DFT results

Task: estimate the Boltzmann equation in PBEsol result for zinc blende cadmium telluride (F-43m) (temperature: 300).
Answer: isotropic average of κph at T = 300 K from the Peierls-Boltzmann equation at the PBEsol level 5.93 W m-1 K-1, lattice thermal conductivity along the least conductive direction at 300 K (BTE, PBEsol) 5.93 W m-1 K-1, max/min anisotropy ratio of κ_lat at 300 K from Boltzmann transport calculations using the PBEsol functional 1.00, mean frequency-normalised phonon broadening at 300 K from Boltzmann transport with the PBEsol functional 2.60 % and interband tunnelling share of κ_lat at 300 K (Boltzmann equation, PBEsol functional) 2.00 %
Experiment gives it a thermal conductivity of 7.5 W/(m K) (300 K).